First-principles data

In the lab, unstrained Mg2Si (Fm-3m) shows a smallest direct gap of 2.17 eV (roughly, at 77 K, by reflectivity). Within GW (G0W0 from PBE), Mg2Si [Fm-3m] (-0.8% biaxial strain in the (001) plane) is found to have a calculated smallest direct gap of 2.523 eV. Rb2TiBr6 [Fm-3m] was studied in r2SCAN+rVV10, where its density equals 4.13 g/cm³, its energy above competing phases equals -68 meV/atom and its cohesive energy equals 3.43 eV/atom. tetragonal KAgSe [P4/nmm] was studied in an optimally tuned hybrid with spin-orbit coupling, where its calculated band gap equals 1.9 eV. When Ti (P63/mmc) is measured, the plasma energy is 2.52 eV (Drude fit by eye to infrared optical constants). α-Ti [P6_3/mmc] was studied in r2SCAN, where its density of states within about 0.2 eV of the Fermi level equals 0.906 states/eV per atom, its mean Fermi velocity equals 2.944 10⁵ m/s, its Drude plasma energy (mean over directions) equals 3.903 eV, its Drude plasma energy (in the basal plane) equals 3.847 eV, its Drude plasma energy (along c) equals 4.012 eV and its resistivity times mean free path, ρλ (mean over directions) equals 12.11 10⁻¹⁶ Ω m². Within r2SCAN+rVV10, rhombohedral Tl2SrTe2 [R-3m] is found to have a calculated band gap of 1.3 eV. Within r2SCAN, Au2CuAl [I-4m2] is found to have a lowest optical phonon at the zone centre (negative if imaginary) of 79.24 cm⁻¹. Al2GaN3 [Immm] (on the lattice of Sc2GaN3) was studied in PBEsol (remark: without LO-TO splitting), where its top optical phonon equals 490 cm-1. Within r2SCAN, double perovskite Cs2AgInF6 [Fm-3m] (+3% uniaxial strain along [001]) (remark: doubtful) is found to have a hole mass (harmonic mean over directions) of 2.064 m_e.